formula; symmetry; system; theory; result; lab value
Mn₃PdP₂ (manganese palladium phosphide); Pmc2₁, orthorhombic; -; r²SCAN; "ρλ figure of merit along the worst transport axis 438 ×10⁻¹⁶ Ω m²; spin polarization P of the electric current 77 %"; -
Zn₂NBr; Pna2₁, orthorhombic; -; r²SCAN; "vibrational Helmholtz energy A_vib at 50 K 45 meV per atom; vibrational Helmholtz energy A_vib at 100 K 40 meV per atom; vibrational Helmholtz energy A_vib at 200 K 19 meV per atom; vibrational Helmholtz energy A_vib at 298 K -12 meV per atom; vibrational Helmholtz energy A_vib at 600 K -145 meV per atom; vibrational Helmholtz energy A_vib at 1000 K -378 meV per atom"; -
NaIBr; Cm, monoclinic; -; HISS; theoretical band gap E_g 1.96 eV; -
UO₃ (uranium oxide); Pm-3m, cubic; -; HSE06; "theoretical minimum vertical gap between the valence and conduction bands 3.65 eV; density 6.85 g/cc"; "density 6.7 g/cm³ (δ, cubic); UO3 (P21): band gap 2.17 eV (experimental value quoted from Idriss)"
C₂H₅NaO₆P₂Zn; P2₁/c, monoclinic; F_{O} defect, reduced coordinates (0.38, 0.54, 0.08), position 4e; DD-RSH-CAM; "(1+/1−) transition level above the valence band 5.64 eV; (1+/1−) transition level below the conduction band 3.52 eV"; -
Sr₂CeBiO₆ (strontium cerium bismuth oxide); P2₁/c, monoclinic; -; HSE06; theoretical band gap E_g 0.00 eV; -
LiCuPtO₄ (lithium copper platinum oxide); Imma, orthorhombic; -; r²SCAN; "convex hull distance ΔE_hull 0.0 meV per atom; cohesive energy per atom 4.25 eV atom⁻¹; density 7.33 g/cc; E_form (SOC) -1.049 eV atom⁻¹"; -
ZrFeGa; Imma; -; r²SCAN; "gallium electric field gradient (V_zz) 6.16 ×10²¹ V/m²; electric field gradient asymmetry η at the gallium nucleus 0.29; size of the Ga NMR quadrupolar coupling C_Q 25.5 MHz; maximum gallium nuclear quadrupole resonance (NQR) frequency 12.9 MHz"; -